DFT results

Within r²SCAN+rVV10 with HSE06 band edges, an Al-on-Zn antisite in AgZn2AlTe4 (space group I-42m) (under the most favorable growth conditions for the defect) is found to have a formation energy for E_F in the middle of the band gap of 0.54 eV. Sc2Co (space group I4/mcm) was studied in HSE06 hybrid DFT, where its atomic volume equals 19 Å3/atom. Measurements on it find a volume of 19.04 Å³/atom (diffraction). Within r2SCAN meta-GGA, Sr3RuO6 (space group P2_1/c) (remark: the magnetic order is undecided) is found to have a magnetic moment per atom of 0.2 μB/atom. Within r2SCAN meta-GGA, YHf3Ir2 (space group Pmc21) is found to have a resistivity × MFP, worst axis of 29.5 ×10⁻¹⁶ Ω m². TlPbPS4 (space group P2_1/m) was studied in r²SCAN+rVV10, where its principal EFG component V_zz at the Tl site equals 4.41 ×10²¹ V/m², its Tl quadrupolar asymmetry parameter η_Q equals 0.86, its principal EFG component V_zz at the Pb site equals 17.1 ×10²¹ V/m², its Pb quadrupolar asymmetry parameter η_Q equals 0.59, its principal EFG component V_zz at the P site equals 0.67 ×10²¹ V/m² and its P quadrupolar asymmetry parameter η_Q equals 0.59. A Ti-on-W substitution in 2H-WS2 was studied in r²SCAN+rVV10 with HSE06 band edges, where its no-phonon line energy for hole trapping by the defect in charge state -2 equals 0.85 eV, its lattice reorganization energy λ (h⁺ capture, initial q = -2) equals 0.01 eV, its peak photon energy emitted if hole capture by the -2 charge state is radiative equals 0.83 eV and its 300 K emission peak width (FWHM) for capture of a VBM hole by the -2 charge state equals 0.06 eV. V3AlN (space group Cmcm) was studied in r2SCAN meta-GGA, where its E_f equals -0.7 eV atom⁻¹. Within r2SCAN meta-GGA, Ca2Al2Sn2O9 (space group Pbcn) is found to have a C44 of 53.5 GPa, a C55 of 81.5 GPa and a C66 of 88.8 GPa. In2SnSe (space group I-42d) was studied in r²SCAN+rVV10, where its principal EFG component V_zz at the Se site equals 3.27 ×10²¹ V/m² and its Se quadrupolar asymmetry parameter η_Q equals 0.00. Within r2SCAN meta-GGA, the (110) surface of ThTaN3 (space group Pnma) is found to have a surface energy of 1.0 J/m^2. CdZnTe2 (space group Cm) (at 300 K) was studied in r²SCAN+rVV10, where its intragranular κ_lat along the a axis (grain size 100 nm) equals 2.2 W/(m·K), its lattice thermal conductivity κ_L of an individual 100 nm crystallite along the b axis equals 2.7 W/(m·K) and its lattice thermal conductivity along the c axis within a single 100 nm grain equals 2.2 W/(m·K). Within r2SCAN meta-GGA, ScFe2B2 (space group I4/mmm) is found to have an electron occupation of the 3d subshell per scandium atom of 1.9, a band center ε_3d − E_F of occupied Sc states of -2.87 eV, an electron occupation of the 3d subshell per iron atom of 6.7, a band center ε_3d − E_F of occupied Fe states of -2.67 eV, an electron occupation of the 2p subshell per boron atom of 2.7 and a band center ε_2p − E_F of occupied B states of -3.57 eV. Ba2Pt6SnSb (space group C2/m) was studied in r2SCAN meta-GGA, where its electron occupation of the 5p subshell per tin atom equals 2.9, its band center ε_5p − E_F of occupied Sn states equals -3.67 eV, its electron occupation of the 5s subshell per antimony atom equals 1.6, its band center ε_5s − E_F of occupied Sb states equals -10.55 eV, its electron occupation of the 5p subshell per antimony atom equals 3.5 and its band center ε_5p − E_F of occupied Sb states equals -4.24 eV. Within MACE-MPA-0+D3(BJ) (machine-learned potential), YGaSe3 (space group R3m) is found to have a lowest ω_opt(Γ) (< 0 if imaginary) of 45.08 cm⁻¹. The (112) surface of AgMgGaTe3 (space group Cm) was studied in r²SCAN+rVV10, where its surface energy equals 0.4 J/m^2. Within r2SCAN meta-GGA, Mg2Co3Ni (space group R-3m) is found to have a saturation magnetisation μ_0M_s of 0.77 T and an electron spin polarisation at ε_F of -56 %.